cubic Li₂MgIn (#225) by PBEsol -> fully quasi-harmonic average linear thermal expansivity at 300 K using the PBEsol functional 41.0 ppm/°C, magnitude ratio of negative to positive mode contributions to the CTE at 300 K (PBEsol) 0.0 %
triclinic (As₄S₄)(NH₃)₂ (#1) by r²SCAN+D4 -> magnetic moment per atom 0.00 μ_B/atom
orthorhombic Sr₂SnSe₃ (#44) by r²SCAN+rVV10 -> ρ_calc 4.96 g/cm³, formation energy with respect to competing phases 25 meV/atom, E_coh 4.30 eV/atom
monoclinic Cs₃Co₂O₅ (#8) by r²SCAN+U (remark: the magnetic order is undecided) -> largest atomic magnetic moment 2.87 μ_B, J_s 0.05 T, lowest energy among non-FM spin configurations, referenced to FM -290 meV per magnetic atom
wolframite-type MnReO4 (P2/c) by r²SCAN+U -> ρ_calc 7.41 g/cm³, formation energy with respect to competing phases 11 meV/atom, electronic DOS g(E_F) 0.31 per eV per atom
Cs2S2O6 (P63mc) by r²SCAN -> ρ_calc 3.47 g/cm³, formation energy with respect to competing phases 18 meV/atom, E_coh 4.22 eV/atom [experimental value: Cs2S2O6 (hexagonal K1_2, P6322): density 3.49 g/cm³]
tetragonal lithium aluminum disulfide (#122) by r²SCAN+rVV10 -> ρ_calc 2.08 g/cm³, formation energy with respect to competing phases -77 meV/atom, E_coh 4.35 eV/atom
BiSb3O4F12 (P1) by HSE06+D3 -> E_f -1.86 eV/atom
TiBrCl3 (P1) by HSE06 (remark: doubtful: it includes the strain energy of another functional's geometry) -> TiCl₄–TiBr₄ mixing energy (C2/c endmembers as reference) 1.273 meV/atom
rhombohedral MgCrF₆ (#148) by r²SCAN+U -> K_0 28 GPa
cubic DyZn (#221) by WC -> magnetic moment per atom 2.35 μ_B/atom
monoclinic chromium sesquisulfide (#12) by r²SCAN+rVV10 -> hole effective mass in the heaviest direction 0.96 mₑ, separation ΔE between the top valence band and the next lower band at the hole band edge 0.45 eV, minimum interband spacing to the next-higher band over near-edge electron states 0.63 eV, smallest separation ΔE_min to the next band for near-edge hole states 0.03 eV
Na6CSe (P-6m2) by SCAN -> theoretical E_gap 0.00 eV
B2 MgAu (#221) by r²SCAN, for the best-conducting or the mean polarisation (remark: above a zero of ε1 at 5.36 eV that is too damped to count) -> E_pl of the lowest plasmon mode (best-conducting or average polarization) 7.66 eV
CaYAlO4 (I4mm) by r²SCAN -> ρ_calc 4.67 g/cm³, formation energy with respect to competing phases 16 meV/atom, E_coh 6.53 eV/atom
InGaSSe (R3m), sheet, 2 layers by PET-OMat-S+D3(BJ) (machine-learned potential) -> cleavage energy E_cl 0.31 J m-2
orthorhombic WMoTe₄ (#51) by HSE06 -> theoretical direct band gap 1.30 eV
tetragonal Hf₂ZrC₂N (#107) by LDA (remark: doubtful: it includes the strain energy of another functional's geometry) -> E_f -1.46 eV/atom
MoS₂:Ti (20% WS₂, [Ti] = 10^20.05 cm⁻³, growth temperature 1100 °C, anion share 0.5) by VASP (PBEsol with hybrid band edges) -> acceptor binding energy 0.365 eV, log₁₀(solubility/cm⁻³) 18.83, supersaturation Δμ 0.586 eV
WCl4 (Fdd2) by r²SCAN+U+rVV10 -> E_f -0.96 eV/atom [experimental value: WCl4 (C2/m): formation enthalpy -448 kJ/mol (298 K)]
tetragonal cesium hydrogen difluoride by revPBE -> theoretical direct band gap 6.700 eV
hexagonal Re₂C (#194), V_Re⁰, 24-atom cell, C-rich by r²SCAN -> E_f 4.57 eV
monoclinic Rb₂B₂Se₇ (#15) by r²SCAN+rVV10 -> ε_s 6.4
rhombohedral calcium metasilicate (#167), on the lattice of CaCO3 by PBE+D3 -> theoretical E_gap 3.82 eV
rhombohedral TiMoC (#160) by PBEsol -> lattice parameter a 3.020 Å, cell length c 14.17 Å, ρ_calc 6.938 g/cm³, average nearest-neighbor distance 2.089 Å
Cs4BaCl6 (R-3c) by r²SCAN+rVV10 -> average volume per atom 38.5 A^3/atom
aluminum arsenide, -0.8% uniaxial strain along [001] by PET-OMAD-S (machine-learned potential) (remark: without LO-TO splitting) -> highest-frequency Γ mode without LO–TO splitting 352 1/cm [experimental value: unstrained AlAs (zinc blende, F-43m): highest zone-centre phonon 363 cm⁻¹ (Raman)]
tetragonal ScInN₂ (#123) by LDA -> theoretical direct band gap 0.987 eV
hexagonal FrCsTe (#189) by the RPA on the volume (on PBEsol's orbitals) -> volume in the random-phase approximation 52.26 A^3/atom
tetragonal niobium pentachloride (#87) by r²SCAN+rVV10 (remark: without LO-TO splitting) -> highest-frequency Γ mode without LO–TO splitting 379 1/cm
rhombohedral BaSrO₂ (#166) by HSE06 -> E_f -2.64 eV/atom
rock-salt TiN (Fm-3m) by r²SCAN -> average volume per atom 9.5 A^3/atom [experimental value: volume 9.51 Å³/atom (diffraction)]